First-principles data

When Na3ScF6 (P21/c) is measured, the density is 2.87 g/cm³ (β, X-ray density, X-ray diffraction) and the bulk modulus is 46 GPa (single crystal, high-pressure single-crystal X-ray diffraction).
Task: estimate the r2SCAN result for monoclinic sodium hexafluoroscandate.
Answer: elastic shear modulus 25.7 GPa, elastic modulus (E) 65.6 GPa, Poisson's coefficient ν 0.28, mass density 2.94 g cm⁻³, bulk modulus under hydrostatic loading 48.4 GPa and universal anisotropy index A^U 0.19

Task: estimate the r2SCAN result for Hf₃Rh in P4/mmm, No. 123.
Answer: elastic shear modulus 57.5 GPa, elastic modulus (E) 151 GPa, Poisson's coefficient ν 0.31, mass density 13.6 g cm⁻³, bulk modulus under hydrostatic loading 135 GPa and universal anisotropy index A^U 0.20

Q: What does r2SCAN+rVV10 give for MnRhSe₂ in Pmm2, No. 25?
A: The elastic shear modulus is 15.9 GPa, the elastic modulus (E) is 41.4 GPa, the Poisson's coefficient ν is 0.30, the mass density is 6.38 g cm⁻³, the bulk modulus under hydrostatic loading is 33.3 GPa and the universal anisotropy index A^U is 2.2.

Task: estimate the r2SCAN result for Ca₃ReN₃ in P6₃/m, No. 176.
Answer: elastic shear modulus 34 GPa and elastic modulus (E) 89 GPa

Q: What does r2SCAN give for TiRh₇ in Fm3̄m, No. 225?
A: The elastic shear modulus is 153 GPa, the elastic modulus (E) is 385 GPa, the Poisson's coefficient ν is 0.26, the mass density is 11.5 g cm⁻³, the bulk modulus under hydrostatic loading is 268 GPa and the universal anisotropy index A^U is 0.40.

Q: What does r2SCAN give for Y3ScCSb2 in Immm?
A: The elastic shear modulus is 42.8 GPa, the elastic modulus (E) is 109 GPa, the Poisson's coefficient ν is 0.27, the mass density is 5.57 g cm⁻³, the bulk modulus under hydrostatic loading is 78.5 GPa and the universal anisotropy index A^U is 0.96.

Task: estimate the r2SCAN+rVV10 result for Cd₄TeSe₃ in P4̄3m, No. 215.
Answer: elastic shear modulus 14 GPa and elastic modulus (E) 39 GPa

Task: estimate the r2SCAN result for Sc₂Mo₃Mn₄Ga₃C₆ in P6̄2m, No. 189.
Answer: elastic shear modulus 109 GPa and elastic modulus (E) 267 GPa

Q: What does PBEsol give for Zr3NiAl2N in Fd-3m?
A: The elastic shear modulus is 110 GPa and the elastic modulus (E) is 269 GPa.

Task: estimate the r2SCAN result for Fe₂Co₄AlSi in R3̄m, No. 166.
Answer: elastic shear modulus 125 GPa, elastic modulus (E) 314 GPa, Poisson's coefficient ν 0.26, mass density 7.50 g cm⁻³, bulk modulus under hydrostatic loading 219 GPa and universal anisotropy index A^U 0.55

Task: estimate the r2SCAN result for CaCo₂Si₃ in Cmcm, No. 63.
Answer: elastic shear modulus 77.4 GPa, elastic modulus (E) 197 GPa, Poisson's coefficient ν 0.27, mass density 4.72 g cm⁻³, bulk modulus under hydrostatic loading 143 GPa and universal anisotropy index A^U 0.28

Q: What does r2SCAN give for NiRhPd₂ in Cm, No. 8?
A: The elastic shear modulus is 81.4 GPa, the elastic modulus (E) is 215 GPa, the Poisson's coefficient ν is 0.32, the mass density is 11.3 g cm⁻³, the bulk modulus under hydrostatic loading is 198 GPa and the universal anisotropy index A^U is 0.68.

Experiment gives VO2 (P21/c) a density of 4.65 g/cm³ (specific gravity). Experiment gives VO2 (monoclinic M1, P21/c) a bulk modulus of 194 GPa (single crystal, 300 K, single-crystal XRD equation of state).
Task: estimate the r2SCAN+U result for VO2 in P4/ncc.
Answer: elastic shear modulus 54.7 GPa, elastic modulus (E) 148 GPa, Poisson's coefficient ν 0.35, mass density 4.03 g cm⁻³, bulk modulus under hydrostatic loading 156 GPa and universal anisotropy index A^U 0.17

As measured, Cu2V2O7 (phase not stated) has a bulk modulus of 64 GPa. As measured, Cu2V2O7 (β (ziesite), C2/c) has a density of 3.869 g/cm³ (calculated from X-ray cell).
Task: estimate the r2SCAN result for copper pyrovanadate in C2/m, No. 12.
Answer: elastic shear modulus 27.5 GPa, elastic modulus (E) 69.2 GPa, Poisson's coefficient ν 0.26, mass density 3.89 g cm⁻³, bulk modulus under hydrostatic loading 23.3 GPa and universal anisotropy index A^U 8.4

Q: What does r2SCAN give for La₂Ru₂In in C2/c, No. 15?
A: The elastic shear modulus is 30.1 GPa, the elastic modulus (E) is 79.5 GPa, the Poisson's coefficient ν is 0.32, the mass density is 8.27 g cm⁻³, the bulk modulus under hydrostatic loading is 66.4 GPa and the universal anisotropy index A^U is 0.68.

Q: What does r2SCAN give for Ti₄TaMn in C2/m, No. 12?
A: The elastic shear modulus is 65.5 GPa, the elastic modulus (E) is 172 GPa, the Poisson's coefficient ν is 0.31, the mass density is 7.47 g cm⁻³, the bulk modulus under hydrostatic loading is 151 GPa and the universal anisotropy index A^U is 0.21.

Q: What does r2SCAN give for MgZrPd₂Cu₂Al₂ in P4̄m2, No. 115?
A: The elastic shear modulus is 39.2 GPa, the elastic modulus (E) is 107 GPa, the Poisson's coefficient ν is 0.36, the mass density is 6.93 g cm⁻³, the bulk modulus under hydrostatic loading is 129 GPa and the universal anisotropy index A^U is 1.0.

Q: What does r2SCAN give for SmRuSi in P4/nmm, No. 129?
A: The elastic shear modulus is 53.2 GPa, the elastic modulus (E) is 135 GPa, the Poisson's coefficient ν is 0.27, the mass density is 7.75 g cm⁻³, the bulk modulus under hydrostatic loading is 92.0 GPa and the universal anisotropy index A^U is 1.2.

Q: What does r2SCAN+U give for BaV₂F₆ in P3̄1m, No. 162?
A: The elastic shear modulus is 16.8 GPa, the elastic modulus (E) is 46.3 GPa, the Poisson's coefficient ν is 0.38, the mass density is 4.01 g cm⁻³, the bulk modulus under hydrostatic loading is 64.4 GPa and the universal anisotropy index A^U is 1.9.

Task: estimate the r2SCAN+rVV10 result for AgRuF₇ in P2₁/c, No. 14.
Answer: elastic shear modulus 9.7 GPa, elastic modulus (E) 25.7 GPa, Poisson's coefficient ν 0.33, mass density 4.65 g cm⁻³, bulk modulus under hydrostatic loading 24.6 GPa and universal anisotropy index A^U 1.4

Task: estimate the r2SCAN+U result for VSb₃(PO₄)₆ in P1, No. 1.
Answer: elastic shear modulus 49.4 GPa, elastic modulus (E) 119 GPa, Poisson's coefficient ν 0.21, mass density 3.68 g cm⁻³, bulk modulus under hydrostatic loading 67.5 GPa and universal anisotropy index A^U 0.51

Task: estimate the r2SCAN+rVV10 result for Ba₃Ag₂Zn₂Sb₄ in P3̄m1, No. 164.
Answer: elastic shear modulus 24.3 GPa, elastic modulus (E) 62.1 GPa, Poisson's coefficient ν 0.28, mass density 6.21 g cm⁻³, bulk modulus under hydrostatic loading 45.1 GPa and universal anisotropy index A^U 0.55

As measured, Y2SiO5 (C2/c) has a Young's modulus of 155 GPa (polycrystal, impulse excitation), a Poisson's ratio of 0.31 (polycrystal, impulse excitation), a density of 4.54 g/cm³ and a bulk modulus of 108 GPa (polycrystal, impulse excitation). As measured, Y2SiO5 (X2, C2/c) has a shear modulus of 47 GPa (ceramic).
Task: estimate the r2SCAN result for Y2SiO5 in P21/c.
Answer: elastic shear modulus 63.0 GPa, elastic modulus (E) 166 GPa, Poisson's coefficient ν 0.32, mass density 4.75 g cm⁻³, bulk modulus under hydrostatic loading 150 GPa and universal anisotropy index A^U 0.35

Q: What does r2SCAN+U give for Ca2CoNbO6 in P21/c?
A: The elastic shear modulus is 107 GPa, the elastic modulus (E) is 271 GPa, the Poisson's coefficient ν is 0.27, the mass density is 4.94 g cm⁻³, the bulk modulus under hydrostatic loading is 192 GPa and the universal anisotropy index A^U is 0.13.

Task: estimate the r2SCAN result for MgRh₂Sn₄ in R3̄m, No. 166.
Answer: elastic shear modulus 32.4 GPa, elastic modulus (E) 85.7 GPa, Poisson's coefficient ν 0.32, mass density 7.64 g cm⁻³, bulk modulus under hydrostatic loading 80.8 GPa and universal anisotropy index A^U 0.16

Task: estimate the r2SCAN result for ZrNiZn5 in P4/mmm.
Answer: elastic shear modulus 55.1 GPa, elastic modulus (E) 142 GPa, Poisson's coefficient ν 0.28, mass density 7.28 g cm⁻³, bulk modulus under hydrostatic loading 109 GPa and universal anisotropy index A^U 0.97

Q: What does r2SCAN give for B₃AsO₆ in Pa3̄, No. 205?
A: The elastic shear modulus is 5 GPa and the elastic modulus (E) is 13 GPa.

Task: estimate the r2SCAN result for Ag₂Al₅ in R3̄m, No. 166.
Answer: elastic shear modulus 34.0 GPa, elastic modulus (E) 91.4 GPa, Poisson's coefficient ν 0.34, mass density 5.10 g cm⁻³, bulk modulus under hydrostatic loading 97.2 GPa and universal anisotropy index A^U 0.86

Q: What does r2SCAN give for Y₈BSe₃S₄ in R3̄m, No. 166?
A: The elastic shear modulus is 55.1 GPa, the elastic modulus (E) is 136 GPa, the Poisson's coefficient ν is 0.24, the mass density is 5.09 g cm⁻³, the bulk modulus under hydrostatic loading is 86.8 GPa and the universal anisotropy index A^U is 0.69.

Task: estimate the r2SCAN result for HfTi3N in C2/m.
Answer: elastic shear modulus 78 GPa and elastic modulus (E) 197 GPa

Q: What does r2SCAN give for Cu₃In in P6₃/mmc, No. 194?
A: The elastic shear modulus is 37.2 GPa, the elastic modulus (E) is 102 GPa, the Poisson's coefficient ν is 0.36, the mass density is 9.16 g cm⁻³, the bulk modulus under hydrostatic loading is 123 GPa and the universal anisotropy index A^U is 0.78.

Task: estimate the r2SCAN result for CsCu3S3 in Pm-3n.
Answer: elastic shear modulus 27 GPa and elastic modulus (E) 71 GPa